DFT results

DFT (r2SCAN) predicts that ordered KCd₀.₅Zn₀.₅F₃ (space group Fm3̄m) has a bulk modulus of 75 GPa. PET-OMat-S (machine-learned potential) predicts that AgZn₅Si (space group P4/mmm) has a bulk modulus of 73 GPa. DFT (r2SCAN) gives NbTiCd₂O₆ (space group R3̄) a bulk modulus of 108 GPa. r2SCAN+U gives SnFeSbO₆ (space group P4₂nm) a bulk modulus of 208 GPa. DFT (r2SCAN) predicts that Ni₃YDyP₃O (space group P4/nmm) has a bulk modulus of 130 GPa. DFT (r2SCAN) predicts that LaNi3Ge2 (space group P63/mmc) has a bulk modulus of 126 GPa. DFT (r2SCAN) predicts that In₄NiYb (space group Cmcm) has a bulk modulus of 67 GPa. DFT (r2SCAN) predicts that Rh₄ZrMg₂Ge (space group P4/mmm) has a bulk modulus of 171 GPa. DFT (r2SCAN) predicts that Nb₂Ti₃B₆ (space group Cmmm) has a bulk modulus of 248 GPa. DFT (r2SCAN) gives ordered Ba₀.₅Sr₀.₅GaGe (space group P6₃/mmc) a bulk modulus of 48 GPa. SevenNet-l3i5 (machine-learned potential) predicts that ordered Mg₀.₅Cd₀.₅Zn₂Rh₄Ge (space group I4/mmm) has a bulk modulus of 176 GPa. DFT (r2SCAN) gives Rh₄La₃SrO₁₂ (space group Pm) a bulk modulus of 188 GPa. DFT (r2SCAN) predicts that Sc₂GeS (space group R3̄m) has a bulk modulus of 86 GPa. r2SCAN+D4 gives rhombohedral Sb2Te3 (space group R-3m) a bulk modulus of 28 GPa. Experiment gives it a bulk modulus of 30.2 GPa (powder, high-pressure X-ray diffraction). DFT-PBEsol gives TaTi₂Sb (space group P4/mmm) a bulk modulus of 149 GPa. r2SCAN+rVV10 predicts that AlTi₂N MAX phase has a bulk modulus of 170 GPa. When it is measured, the bulk modulus is 169 GPa (MAX phase). r2SCAN+rVV10 gives Ca4N2Se (space group Fd-3m) a bulk modulus of 62 GPa. DFT (r2SCAN) predicts that Zr2Fe3Ir (space group R-3m) has a bulk modulus of 163 GPa. DFT (r2SCAN) gives TaGe (space group Pnma) a bulk modulus of 182 GPa. r2SCAN+rVV10 gives SnHgAg₂Te₂Se₂ (space group C2) a bulk modulus of 36 GPa. DFT (r2SCAN) predicts that TlNi3ScHf3Te8 (space group P3m1) has a bulk modulus of 22 GPa. DFT (r2SCAN) predicts that cubic OsBaO₃ has a bulk modulus of 196 GPa. DFT (r2SCAN) gives ordered Hf₀.₅Zr₀.₅Ag₃ (space group Pmm2) a bulk modulus of 123 GPa. DFT (r2SCAN) predicts that ordered Mg₀.₇₅Zn₀.₂₅ (space group Cmcm) has a bulk modulus of 47 GPa. MACE-MPA-0 (machine-learned potential) predicts that Cu₂BaSi (space group P6₃/mmc) has a bulk modulus of 51 GPa. DFT (r2SCAN) gives TiNi₂Ge (space group P6₃/mmc) a bulk modulus of 186 GPa. DFT (r2SCAN) predicts that monoclinic Pt₃Si has a bulk modulus of 219 GPa. DFT (r2SCAN) gives ZrSc₆Y (space group P6̄m2) a bulk modulus of 58 GPa. DFT (r2SCAN) predicts that Mn₁₇Si₂C₄ (space group P2₁/m) has a bulk modulus of 116 GPa. EAM (force field) gives Al₆CuTi₂Pt₃ (space group Cmmm) (remark: doubtful: it relaxed to a cell whose proportions differ from the given one's by over 8%) a bulk modulus of 140 GPa. rVV10 gives RuCaAs (space group P4/nmm) a bulk modulus of 69 GPa. r2SCAN+rVV10 gives KPN₂ (space group I4̄2d) a bulk modulus of 152 GPa.